Calculated properties

Task: estimate the r²SCAN+rVV10 result for Ga2KNaO12Ti4 (space group P21/m).
Answer: volume per atom 12 A^3/atom

Task: estimate the r2SCAN result for AlB6Sc2 (space group P6/mmm).
Answer: volume per atom 9 A^3/atom

Task: estimate the PBEsol result for ZnSc4As4S (space group R3m) (-1.5% uniaxial strain along [11-20]).
Answer: volume per atom 26 A^3/atom

Q: What does LDA give for AlAs3In4Sb2 (space group R3m)?
A: The volume per atom is 29 A^3/atom.

Q: What does BLYP give for hexagonal Si2Y?
A: The volume per atom is 20 A^3/atom.
Measurements on it find a volume of 17.53 Å³/atom (diffraction).

Task: estimate the r²SCAN+U result for Cl6K2NaNp (space group P21/c).
Answer: volume per atom 29 A^3/atom

Q: What does CHGNet 0.3.0 (machine-learned potential) give for α-NaFeO2-type HfN2Sr (+2% equibiaxial strain in (0001))?
A: The volume per atom is 15 A^3/atom.

Task: estimate the PBEsol result for AuInPd (space group C2/m).
Answer: volume per atom 17 A^3/atom

Q: What does r²SCAN+rVV10 give for Br5LiNa2Sr (space group Cmc21)?
A: The volume per atom is 29 A^3/atom.

Task: estimate the PET-OMAD-S (machine-learned potential) result for AgLa2Si (space group Fm-3m).
Answer: volume per atom 25 A^3/atom

Task: estimate the r2SCAN result for LaN2Zr (space group R-3m) (+2.25% equibiaxial strain in (0001)).
Answer: volume per atom 15 A^3/atom

Task: estimate the r2SCAN result for CaGaY (space group Pnma).
Answer: volume per atom 27 A^3/atom

Task: estimate the r²SCAN+rVV10 result for K3Te6U2V (space group C2/m).
Answer: volume per atom 34 A^3/atom

Task: estimate the r2SCAN result for Ga2Ni3Zr (space group P63/mmc).
Answer: volume per atom 14 A^3/atom

Task: estimate the r2SCAN result for Au6Ca2Zn3 (space group R-3c).
Answer: volume per atom 20 A^3/atom

Task: estimate the r2SCAN result for Cr3MnRh4 (space group I4/mmm).
Answer: volume per atom 14 A^3/atom